Calculated properties

Na2Ra2UO2S4 (space group P-1) by HSE06 -> calculated direct band gap 2.63 eV, calculated band gap with SOC 2.39 eV, calculated smallest direct gap including spin–orbit coupling (SOC) 2.39 eV
CoSbP (space group P21/c), electrons by HSE06 + SOC -> Seebeck coefficient at 900 K and a carrier concentration of 1e+18 cm⁻³ 89 μV K⁻¹, Seebeck coefficient at 900 K and a carrier concentration of 1e+19 cm⁻³ 25 μV K⁻¹, Seebeck coefficient at 900 K and a carrier concentration of 1e+20 cm⁻³ -263 μV K⁻¹, Seebeck coefficient at 900 K and a carrier concentration of 1e+21 cm⁻³ -164 μV K⁻¹
Li3Ca2MoO6 (space group C2/m) by r²SCAN+U -> separation of the two highest valence bands in the VBM spin channel 1.84 eV
Ca2Mg3Al (space group R-3m) by r2SCAN -> unscreened plasma frequency 4.73 eV, r.m.s. Fermi speed 6.08 ×10⁵ m/s, λ × ρ0 14.5 ×10⁻¹⁶ Ω m², minimum plasma energy ħω_p 4.44 eV, Drude plasma energy (maximum over directions) 5.26 eV, ρλ along the most favorable axis 12.3 ×10⁻¹⁶ Ω m²
MnPd7 (space group Fm-3m) by r2SCAN -> stiffness matrix element C11 222 GPa, stiffness matrix element C12 152 GPa, stiffness matrix element C44 80.1 GPa
Al2NP (space group Pmn2_1), under biaxial strain of +2% in the (001) plane by PBEsol -> minimum optical phonon frequency ω_min at the Γ point (imaginary modes negative) 82.82 1/cm, lattice thermal conductivity at 300 K, averaged over x, y and z 23.70 W/m-K, average κL at 300 K (isotopically pure) 23.70 W/m-K
Ba2PdAu6Si (space group R-3m) by r2SCAN -> average Bader volume of Ba 27.6 Å³, average Bader volume of Pd 20.1 Å³, average Bader volume of Au 26.0 Å³, average Bader volume of Si 9.9 Å³
C8H24Ge2InP (space group P-1) by r²SCAN+rVV10 -> E_hull 91 meV per atom, cohesion energy 3.81 eV atom⁻¹, mass density 1.89 g/cm^3
silver orthomolybdate (Ag2MoO4) (space group Fd-3m) by revPBE -> volume per atom 15.7 Å³/atom; vs experiment: volume = 14.45 Å³/atom (298 K, diffraction)
CaAu4Al8Si (space group P4mm), (100) surface, ending in CaAu2Al4 over Au2Al4Si and, on the other side, ending in Au2Al4Si over CaAu2Al4 by r2SCAN -> avg. surface energy γs 1.24 J m⁻², directionally averaged mean tensile surface stress f 1.1 N/m
cubic YMg(111)/orthorhombic Si2CN4(100) interface by r²SCAN+rVV10 (remark: this method failed a lab check: work of separation) -> work of separation 2.14 J m⁻²
ordered Cd0.125Zn0.875Se (space group F-43m) by r²SCAN+rVV10 -> shear modulus G 27 GPa, Young modulus 70 GPa
KPH2S2 (space group C2/c) by r2SCAN -> effective mass of holes in the [10−1] direction 1.3 mₑ, mh* along b 6.6 mₑ, hole effective mass along a direction 9° from [101] 12 mₑ
In4GeS3 (space group Pmmn), (100) surface, 5.5 Å thin film by PBEsol -> surface formation energy 0.30 J m⁻²
La8As3NSe4 (space group R-3m) by r²SCAN+rVV10 -> reflectance dip wavelength 740 nm, reflectivity at the dip 6 %
OsPS (space group P2_1/c), hole carriers by r²SCAN + SOC (remark: The undoped crystal's own electrons and holes change the coefficient by 10 μV/K or more up to 10¹⁹ per cm³ at 900 K, and the second set's often at heavier doping and lower temperature too. Those values hang on the gap, and on giving electrons and holes the same relaxation time. r2SCAN usually makes a gap too narrow. HSE06 gives these bands a gap of 1.56 eV) -> Seebeck coefficient at 300 K and a carrier concentration of 1e+18 cm⁻³ 641 μV K⁻¹, Seebeck coefficient at 300 K and a carrier concentration of 1e+19 cm⁻³ 447 μV K⁻¹, Seebeck coefficient at 300 K and a carrier concentration of 1e+20 cm⁻³ 279 μV K⁻¹, Seebeck coefficient at 300 K and a carrier concentration of 1e+21 cm⁻³ 129 μV K⁻¹
Mg2PtHg (space group Fm-3m), (311) surface by r2SCAN -> surface formation energy 0.85 J m⁻²
ordered Mg0.5Cd0.5Se (space group P3m1), antisite cadmium on the selenium sublattice, Wyckoff site 1a, (x, y, z) = (0, 0, 0.63), atomic chemical potentials minimizing the defect formation energy by r²SCAN+rVV10 with HSE06 band edges -> E_form (EF at midgap) 1.60 eV
CaLa2Bi2 (space group P4/mbm) by r2SCAN -> total magnetic moment per atom 0.00 μB per atom
Ta3WCo2 (space group Fmm2), (001) biaxial strain, ε∥ = +1.5%, ε⊥ = 0 by PBEsol (remark: without LO-TO splitting) -> maximum zone-center phonon frequency (no LO-TO splitting) 332 1/cm
C14H14Cl2CuN2 (space group P-1) by r²SCAN+rVV10 -> average Bader volume of N 12.2 Å³, average Bader volume of H 6.3 Å³, average Bader volume of Cu 13.2 Å³, average Bader volume of C 10.1 Å³, average Bader volume of Cl 32.8 Å³
TiIrZnGa (space group F-43m) by PBEsol -> me* 1.66 mₑ
MgHfNi4 (space group F-43m), under biaxial strain of -3.6% in the (001) plane by OFR2 -> volume per atom 12.4 Å³/atom
YCuIn (space group P6_3/mmc) by r2SCAN -> mean net atomic charge of Y from Bader analysis 1.64 e, mean net atomic charge of Cu from Bader analysis -0.83 e, mean net atomic charge of In from Bader analysis -0.81 e
CaRh3ZnSi (space group P-6m2) by r2SCAN -> electric field gradient Vzz at Ca 1.51 ×10²¹ V/m², ηQ(Ca) 0.00, Ca quadrupolar coupling constant CQ (absolute value) 1.49 MHz, highest NQR transition frequency for Ca 0.319 MHz, electric field gradient Vzz at Rh 7.16 ×10²¹ V/m², ηQ(Rh) 0.92
BaUTiO6 (space group P21/c) by HSE06 -> calculated direct band gap 3.89 eV, calculated band gap with SOC 3.51 eV, calculated smallest direct gap including spin–orbit coupling (SOC) 3.51 eV
KTbS2 (space group R-3m), interstitial S by r²SCAN+rVV10 with HSE06 band edges (remark: further charges may be stable) -> unpaired electron number in the q = +2 state 0.00, unpaired electron number in the q = +1 state 1, unpaired electron number in the q = 0 state 0.00, unpaired electron number in the q = -2 state 0.00
Sc5HfZr2 (space group Pbam) by r2SCAN -> electric field gradient Vzz at Hf -2.41 ×10²¹ V/m², ηQ(Hf) 0.54, Hf quadrupolar coupling constant CQ (absolute value) 196 MHz, highest NQR transition frequency for Hf 40.7 MHz, electric field gradient Vzz at Zr 1.98 ×10²¹ V/m², ηQ(Zr) 0.17
CoGeSb (space group P2_1/c) by r2SCAN -> shear modulus G 63 GPa, Young modulus 158 GPa
CaRh3B2 (space group P6/mmm), 600 K by r2SCAN (remark: metallic, and in good metals electrons carry most of the heat; by r2SCAN, their part is 78 W/(m K) at 300 K; the lattice part leaves out scattering by electrons, so may be too high) -> κ_lat 7.6 W/m-K, lattice contribution to thermal conductivity in the isotopically pure limit 7.7 W/m-K, phonon thermal conductivity κph in grains of size 100 nm 6.3 W/m-K, thermal diffusivity of the lattice 2.5 mm²/s, CV 3.04 MJ/(m³ K), heat-capacity-weighted anharmonic phonon linewidth as a percentage of frequency 3.7
Y6GeAs2Te3 (space group C2/m) by r²SCAN+rVV10 -> average interband dielectric loss factor ε″ over the 800–2500 nm band 1.9
Ti7TaN8 (space group Fm-3m), (100) surface, top layer Ti4N4, then Ti3TaN4 by r2SCAN -> workfunction 2.78 eV